DFT results

At the r2SCAN level, Ba2NbSbO6 [Pmmn] shows a volume of 16.2 Å³/atom.
At the r2SCAN+rVV10 level, CuGeTe4 [C2/m, monoclinic] shows a volume of 25.1 Å³/atom.
Experiment gives VCa3N3 (Cmcm) a volume of 16.04 Å³/atom (diffraction). At the r2SCAN level, VCa3N3 [Cmcm, orthorhombic] shows a volume of 15.8 Å³/atom.
At the r2SCAN+rVV10 level, YGaS3 [Ama2] shows a volume of 25.3 Å³/atom.
According to PET-OMAD-S (machine-learned potential), Al2PtIrMg4 [P-6m2, hexagonal] (at 6 GPa) has a volume of 16.5 Å³/atom.
At the SCAN level, MoNb2O8 [Cmm2, orthorhombic] shows a volume of 14.2 Å³/atom.
In the lab, Rh3Hf (Pm-3m) shows a volume of 14.96 Å³/atom (diffraction). At the PBE level, Rh3Hf [Pm-3m, cubic] shows a volume of 15.4 Å³/atom.
According to r2SCAN, CaNbVIr2 [I-4m2] has a volume of 19.4 Å³/atom.
At the PET-OMat-S (machine-learned potential) level, In3Ca [Pm-3m, cubic] shows a volume of 26.6 Å³/atom.
In experiments on CaB2O4 (Pccn), the volume is 10.35 Å³/atom (diffraction). At the r2SCAN level, CaB2O4 [P21] shows a volume of 9.0 Å³/atom.
At the PBEsol level, AlInBP3 [Cm, monoclinic] (+1.2% uniaxial strain along [010]) shows a volume of 18.5 Å³/atom.
At the r2SCAN+U level, PuBiNa2O6 [R3, rhombohedral] shows a volume of 14.3 Å³/atom.
At the r2SCAN level, ZnRh4Zr2Sc [R-3m, rhombohedral] shows a volume of 16.3 Å³/atom.
Experiment gives GeS (Pnma) a volume of 20.48 Å³/atom (diffraction). At the r2SCAN+rVV10 level, GeS (germanium monosulfide) [P4/nmm, tetragonal] shows a volume of 20.7 Å³/atom.
At the PET-MAD-S 1.6+D3(BJ) (machine-learned potential) level, Ca6S5 [C2/m, monoclinic] shows a volume of 24.5 Å³/atom.
As measured, Ta2SrBa3O9 (P63/mmc) has a volume of 16.34 Å³/atom (diffraction). According to r2SCAN+D3(BJ)-ATM, Ta2SrBa3O9 [P-3m1, trigonal] has a volume of 15.4 Å³/atom.
At the SevenNet-l3i5+D3(BJ) (machine-learned potential) level, YLuCl2Br4 [C2] shows a volume of 32.4 Å³/atom.
Measurements on Bi2Se2Te (R-3m) find a volume of 29.43 Å³/atom (diffraction). At the PBEsol level, Bi2Se2Te [Immm, orthorhombic] shows a volume of 33.3 Å³/atom.
At the r2SCAN level, Al9Zn2Y3 [Immm, orthorhombic] shows a volume of 18.9 Å³/atom.
At the HSEsol level, Bi8Ca8TlK7Cl48 [P-3, trigonal] shows a volume of 32.1 Å³/atom.
In experiments on PdO (P42/mmc), the volume is 12.23 Å³/atom (diffraction). At the r2SCAN level, palladinite (palladium(II) oxide) shows a volume of 12.5 Å³/atom.
According to r2SCAN, SrNiGa6 [P4/mmm] has a volume of 18.2 Å³/atom.
At the HISS+SOC level, Zn2Hg2SSe3 [R3m, rhombohedral] shows a volume of 24.7 Å³/atom.
At the r2SCAN level, Cu2Si [P6_3/mmc, hexagonal] shows a volume of 12.3 Å³/atom.
According to HSE06, 211 MAX phase vanadium aluminum carbide (-1.5% biaxial strain in the (10-10) plane) has a volume of 11.3 Å³/atom.
According to GFN1-xTB (tight binding), Al4P2AsSb [Amm2] (-0.75% biaxial strain in the (001) plane) has a volume of 22.1 Å³/atom.
At the r2SCAN+D3(BJ) level, InGeTe3 [R-3, rhombohedral] shows a volume of 31.9 Å³/atom.
At the r2SCAN level, Zn3PtRh2 [P4/mmm, tetragonal] shows a volume of 13.5 Å³/atom.
At the PBEsol level, B4P2AsSb [P-4m2] shows a volume of 13.5 Å³/atom.
According to r2SCAN, LaSH [P-6m2, hexagonal] has a volume of 18.3 Å³/atom.
At the OFR2 level, Nb2MoCu [P4/mmm] shows a volume of 15.6 Å³/atom.
According to r2SCAN, AgLa6Sb5 [Cmcm, orthorhombic] has a volume of 34.6 Å³/atom.